Computed values

| Crystal | Space group | System | experiment | Theory | Remark | ω_max(Γ) [1/cm] |
|---|---|---|---|---|---|---|
| LuScS₂BrCl | Pmm2, No. 25 | - | - | LDA | without LO-TO splitting | 341 |
| Y₂CN₂O₂ | P3̄m1, No. 164 | (0001) in-plane biaxial strain of +3% | - | PBEsol | without LO-TO splitting | 2112 |
| TiMo₄ | R3̄m, No. 166 | constrained to the CrMo₄ lattice | - | r2SCAN | without LO-TO splitting | 305 |
| NbTaSi2C4 | P3m1 | -1.6% uniaxial strain along [11-20] | - | r2SCAN | without LO-TO splitting | 726 |
| SnSe₂ | Ibam, No. 72 | - | - | r²SCAN+rVV10 | without LO-TO splitting | 275 |
| SrHfSi₂O₇ | Cmcm, No. 63 | - | - | r²SCAN+D3(BJ) | without LO-TO splitting | 1231 |
| Hf2ZrSSe5 | Cm | -2% biaxial strain in the (001) plane | - | rVV10 | without LO-TO splitting | 289 |
| NbV₂O₆ | P1, No. 1 | - | - | r²SCAN+U | without LO-TO splitting | 810 |
| CaAgSb | F-43m | - | - | PBEsol | without LO-TO splitting | 186 |
| ordered BaSe₀.₈Te₀.₂ | I4/m, No. 87 | - | - | PET-OMat-S (machine-learned potential) | without LO-TO splitting | 126 |
| C₁₂H₁₂S₄ | P2₁/c, No. 14 | at p = 0.5 GPa | - | PET-MAD-S 1.6+D3(BJ) (machine-learned potential) | without LO-TO splitting | 3107 |
| Ba2Cd2O2SeTe | P3m1 | - | - | r²SCAN+D3(BJ) | without LO-TO splitting | 509 |
| GaAlBi2 | R3m | - | - | PBEsol | without LO-TO splitting | 282 |
| Sc₂ZrGa | Pmmm, No. 47 | - | - | PET-OMat-S (machine-learned potential) | without LO-TO splitting | 217 |
| NbCo₂ | Immm, No. 71 | - | - | PET-OMat-S (machine-learned potential) | without LO-TO splitting | 221 |
| ordered GaAs₀.₂Sb₀.₈ | I4̄m2, No. 119 | - | - | PBEsol | without LO-TO splitting | 238 |
| CoIn | Pm3̄m, No. 221 | - | - | optPBE-vdW | without LO-TO splitting | 187 |
| YPb₂BiO₆ | C2/m, No. 12 | - | - | PBEsol | without LO-TO splitting | 649 |
| CuIn₂SbSe₂ | I4̄m2, No. 119 | - | - | PBEsol | without LO-TO splitting | 199 |
| MgVPO₂F₈ | Cm, No. 8 | - | - | PET-OMat-S+D3(BJ) (machine-learned potential) | without LO-TO splitting | 1294 |
| CdZn₂SeTe₂ | P2, No. 3 | under uniaxial strain of +1.2% in the [010] direction | - | r2SCAN | without LO-TO splitting | 196 |
| Mo2Co2Al | Immm | - | - | EAM (force field) | without LO-TO splitting | 418 |
| Ag₃Mg₄F₁₂ | Im3̄, No. 204 | - | - | r2SCAN | without LO-TO splitting | 482 |
| TaBTe | R-3m | - | - | HSE06+D3(BJ) | without LO-TO splitting | 649 |
| AuZn₅ | P6̄2m, No. 189 | at p = 7.5 GPa | - | PET-OMAD-S (machine-learned potential) | without LO-TO splitting | 233 |
| InAl₃B₂As₆ | P3m1, No. 156 | - | - | r2SCAN | without LO-TO splitting | 625 |
| CuInTe₂ | I4̄2d, No. 122 | - | - | r2SCAN | without LO-TO splitting | 170 |
| VO | Pmmn, No. 59 | - | - | r²SCAN+U | without LO-TO splitting | 472 |
| Pb₂HgSnTe₄ | P4mm, No. 99 | - | - | PET-OMat-S (machine-learned potential) | without LO-TO splitting | 112 |
| CO₂ | Pbcn, No. 60 | (100) in-plane biaxial strain of -0.75% | CO2 (alpha-CO2 (cubic), Pa-3): highest zone-centre phonon 2344 cm⁻¹ (film, 65 K, infrared transmission spectroscopy) | HSE06+D3 | without LO-TO splitting | 2463 |
| HfSiC₂ | Pmc2₁, No. 26 | - | - | PBEsol | without LO-TO splitting | 853 |
| Cr₂Co₂C | R3̄m, No. 166 | - | - | MACE-MPA-0 (machine-learned potential) | without LO-TO splitting | 570 |